Calculated properties

Calculations on orthorhombic Ga2O2ClBr (Pmm2) with QSGW yield a calculated smallest direct gap of 5.966 eV.
With r2SCAN+U+rVV10, we obtain for monoclinic RbCaTiCl6 (C2/c) a nearest neighbours (Ti–Cl) of 2.43 Å, a nearest neighbours (Ca–Cl) of 2.71 Å and a nearest neighbours (Rb–Cl) of 3.22 Å.
Calculations on Sc2Se3 (C2/c) (at 300 K) with r²SCAN yield a frequency below which heat is carried (50%) of 46 cm-1 and a frequency below which heat is carried (90%) of 124 cm-1.
With PBEsol, we obtain for tetragonal Cu5InTe (P4/mmm) (remark: without LO-TO splitting) a highest zone-center phonon of 199 cm⁻¹.
Calculations on MgNiPdF6 (P42nm) with r2SCAN+U and HSE06 yield an elastic constant (C11) of 129 GPa, an elastic constant (C12) of 108 GPa, an elastic constant (C13) of 83.2 GPa, an elastic constant (C33) of 194 GPa, an elastic constant (C44) of 32.7 GPa and an elastic constant (C66) of 93.2 GPa.
Calculations on Ti2Re2S7Te (Pm) with r2SCAN+D3(BJ) yield a density of 5.989 g/cm³, a mean distance to the nearest neighbour of 2.402 Å, a lattice constant a of 5.693 Å, a lattice constant b of 3.170 Å, a lattice constant c of 12.60 Å and a β of the conventional cell of 90.63 °.
Calculations on V_Sn in chalcopyrite MgSnP2 with r2SCAN with HSE06 band edges (remark: further charges may be stable) yield a transition level above valence band (+2/+1) of 0.49 eV, a transition level below conduction band (+2/+1) of 1.61 eV, a transition level above valence band (+1/0) of 0.59 eV, a transition level below conduction band (+1/0) of 1.51 eV, a transition level above valence band (0/-2) of 2.04 eV and a transition level below conduction band (0/-2) of 0.06 eV.
With PET-OMat-S (machine-learned potential), we obtain for monoclinic Fe3In4 (C2/m) an elastic Debye temperature of 225.0 K.
With r²SCAN, we obtain for Au2SbSe (Cm) a shear modulus of 13.9 GPa, a Young's modulus of 36.7 GPa, a Poisson ratio of 0.32, a density of 10.2 g/cm³, a hydrostatic bulk modulus of 27.1 GPa and a universal anisotropy index of 5.6.
Calculations on tetragonal C2H3InO5 (I-42d) with r2SCAN+rVV10 and r2SCAN (remark: signs depend on the cell's orientation) yield a piezoelectric stress coefficient (e14) of -0.07 C/m² and a piezoelectric stress coefficient (e36) of -0.15 C/m².
With r²SCAN, we obtain for C_N (site 2 of 6) in monoclinic ScAl2N3 (Cm) (dopant: C, 16.7%) a lattice constant a of 11.84 Å, a lattice constant b of 3.196 Å, a lattice constant c of 7.852 Å, a mean distance from the doped site to its 4 nearest neighbours of 2.077 Å and a change in volume per atom of 3.156 %.
With r²SCAN, we obtain for Na3PtH4 (Cmcm) a states at the Fermi level per eV per atom of its element (Pt 5d) of 0.088 and a states at the Fermi level per eV per atom of its element (H 1s) of 0.033.
Calculations on tetragonal Gd2Pd2O5 (P42/m) (temp. 600 K) with r²SCAN yield a median free path (heat carriers) of 25 nm, a median speed (heat carriers) of 3.0 km/s and a median lifetime (heat carriers) of 7.8 ps.
With HSE06, we obtain for tetragonal Pb4GeTe5 (I4) a calculated band gap of 1.21 eV.
With PET-OMat-S (machine-learned potential), we obtain for tetragonal Ti4VFe5 (P4/mmm) a lowest optical phonon at the zone centre (negative if imaginary) of 74.08 cm⁻¹.
Calculations on mobile electrons in trigonal SrZn2As2 (P-3m1) with HSE06 + SOC yield a highest power factor over relaxation time (300 K) of 13 ×10¹⁰ W/(m K² s), a highest power factor over relaxation time (600 K) of 42 ×10¹⁰ W/(m K² s) and a highest power factor over relaxation time (900 K) of 77 ×10¹⁰ W/(m K² s).
With r²SCAN, we obtain for an orthorhombic BaZnF4(110) slab (Cmc21) (terminated by F over Ba, from the bulk band edges) a surface ionization energy of 6.37 eV.
With r²SCAN, we obtain for an α-Bi2Mo3O12(001) slab (terminated by O over Bi (out of BiO), O (out of BiO), O, MoO2 and O) a calculated gap at face of 2.78 eV.
With HSE06 + SOC, we obtain for orthorhombic AgTaS3 (Cmcm) a undoped Seebeck coefficient (a, 300 K) of -237 μV/K, a undoped Seebeck coefficient (a, 600 K) of -125 μV/K, a undoped Seebeck coefficient (a, 900 K) of -98 μV/K, a undoped Seebeck coefficient (b, 300 K) of -214 μV/K, a undoped Seebeck coefficient (b, 600 K) of -100 μV/K and a undoped Seebeck coefficient (b, 900 K) of -60 μV/K.
Calculations on WB2 (R-3m) with r²SCAN yield a volume of 9.1 Å³ per atom. Experimentally, WB2 (P6/mmm) has a volume of 8.03 Å³/atom (diffraction).
With optB86b-vdW, we obtain for neutral v_Hf in rhombohedral HfTaVC2 (R3m) (supercell size: 35 atoms, reference: pure elements) (remark: doubtful: it includes the strain energy of another functional's geometry) a formation energy of 5.26 eV.
Calculations on tetragonal MgVRh2 (P4/mmm) with r²SCAN yield a lowest optical phonon at the zone centre (negative if imaginary) of 100.5 cm⁻¹.
With HSE06, we obtain for monoclinic Nb7VSi8O32 (Cm) a calculated band gap of 0.96 eV.
With HSE06, we obtain for N_i in orthorhombic Ca3AsN (Pnma) (remark: further charges may be stable) a transition level above valence band (+1/-1) of 0.41 eV and a transition level below conduction band (+1/-1) of 1.29 eV.